Formula  Symmetry  System  Theory  Remark  Result  observed
CrIr₃Rh₁₂  P4/mmm  -  r²SCAN  -  enthalpy of formation -0.04 eV atom⁻¹  -
AgGaSe2  Aem2  -  r²SCAN  -  V/N 25.1 Å^3/atom  AgGaSe2 (I-42d): volume 24.26 Å³/atom (diffraction)
2D heterostructure HfSeS/MoO₃  -  -  r2SCAN+rVV10  unreliable, as it has next to no gap  E_bind 10.2 meV Å⁻²; vdW gap width 2.97 Å; interfacial dipole -0.945 eV  -
F₆MnNaRb₂  I4/mmm  -  r2SCAN+U  -  average on-site harmonic force constant for rubidium 43 N/m; average on-site harmonic force constant for sodium 65 N/m; average on-site harmonic force constant for manganese 414 N/m; average on-site harmonic force constant for fluorine 92 N/m  -
LaY3O8  Cm  -  HSE06+BSE  doubtful  binding energy E_bind of the lowest momentum-direct exciton 1.722 eV; lowest optically allowed excitonic transition energy 3.610 eV; refractive index n at 589 nm with electron-hole interaction 1.995  -
N₅Ta₂TiV₂  P3m1  -  HSE06  -  calculated energy gap 0.00 eV  -
Y4P3Bi  Pm-3m  -  LDA  -  VRH shear modulus G 55.49 GPa; Young's modulus (Voigt–Reuss–Hill average) 137.2 GPa; elastic constant C11 213.4 GPa; elastic constant C12 23.22 GPa; elastic constant C44 38.09 GPa; ν_VRH 0.236  -
Cu₂MoO₅  C2/m  (100) slab, terminated by 2 O, with Cu beneath  r²SCAN  -  μ_loc (topmost Cu atoms) 0.58 Bohr magnetons  -
Cr2N  I41/amd  -  MS-B86bl  -  V/N 9.3 Å^3/atom  Cr2N (P-31m): volume 9.97 Å³/atom (diffraction)
AlGa₃N₂P₂  Amm2  -  WC  -  V/N 15.6 Å^3/atom  -
C₂₆H₃₄N₄O₆S₂  P1̄  -  r2SCAN+rVV10  -  distance to the convex hull 153 meV/atom; E_coh 4.73 eV atom⁻¹; crystal density 1.43 g/cm^3  -
Zn₀.₂₅Mn₀.₇₅S  F4̄3m  chemically disordered alloy  r²SCAN  -  crystal density 3.56 g/cm^3  -
In3Ga4Sb7  P1  neutral Sb vacancy (site 3 of 7), 28-atom cell, from the pure elements  optPBE-vdW  doubtful: it includes the strain energy of another functional's geometry  formation enthalpy 1.16 eV  -
C7H7ClO4  P-1  -  r2SCAN+rVV10 shifted to the HSE06 gap  -  direct absorption edge (α = 1 μm⁻¹) 3.80 eV; calculated energy difference ΔE (absorption onset minus band gap) 0.18 eV; direct absorption edge (α = 10 μm⁻¹) 3.93 eV; linear absorption coefficient (direct transitions, 589 nm) 0.00 per μm; ideal solar cell efficiency for a 0.5 μm thick absorber with direct absorption only 0.3 %  -
GeTe₄Y₂  C2/m  -  r2SCAN+rVV10  -  mean Y Bader volume 16.4 Å3; mean Ge Bader volume 20.2 Å3; mean Te Bader volume 43.8 Å3  -
BeCd₄S₅  I4̄  vacant S site (VS), site 2c at 0 0.5 0.25, in the growth that favours it most  r2SCAN with HSE06 band edges  -  ΔEf(q = +2) with the Fermi energy at the VBM -1.30 eV; ΔEf(q = +1) with the Fermi energy at the VBM 0.39 eV; ΔEf(q = 0) with the Fermi energy at the VBM 1.20 eV; ΔEf(q = -1) with the Fermi energy at the VBM 3.91 eV; ΔEf(q = -2) with the Fermi energy at the VBM 6.82 eV  -
CaCdCu₄O₆  Pmm2  +0.5% biaxial strain in the (001) plane  vdW-DF3-opt1  -  density of states within about 0.4 eV of the Fermi energy 0.290 states/eV per atom  -
RaPbSi2O6  Cmcm  at 300 K  r²SCAN  -  b-axis lattice thermal conductivity 0.92 W/mK  -
Ga₂LaY₃  Pmc2₁  -  r²SCAN  -  La 5d partial density of states at the Fermi level per eV per La atom 0.62; La 4f partial density of states at the Fermi level per eV per La atom 0.072; Y 4d partial density of states at the Fermi level per eV per Y atom 0.67; Ga 4s partial density of states at the Fermi level per eV per Ga atom 0.013; Ga 4p partial density of states at the Fermi level per eV per Ga atom 0.24  -
LaYNi2Ge4  C2  Sb substituting for Ge (site 1 of 4), 1 in 16  BEEF-vdW  doubtful: it includes the strain energy of another functional's geometry  substitution energy E_sub 0.39 eV  -
Fe₂SbSe₃  Pm  -  r²SCAN  -  shortest Fe–Se distance 2.38 Å; shortest Sb–Se distance 2.64 Å  -
Ni₂P₂Pr  I4/mmm  (103) slab, Ni-terminated, with P beneath  r²SCAN  -  γ_surf 0.95 J/m²  -
NiO₂₄P₆Ti₄  R3̄  -  r2SCAN+U  -  Ni 3d orbital occupancy per atom 8.2; centroid of the occupied Ni 3d PDOS (E_VBM = 0) -2.99 eV; Ti 3d orbital occupancy per atom 1.9; centroid of the occupied Ti 3d PDOS (E_VBM = 0) -4.02 eV; P 3p orbital occupancy per atom 1.0; centroid of the occupied P 3p PDOS (E_VBM = 0) -5.31 eV  -
ordered Hf₀.₅Ti₀.₅Au₃  Pmm2  -  r²SCAN  -  logarithmic derivative of the magnetic moment with respect to volume 3.60; bulk modulus (K) 163 GPa  -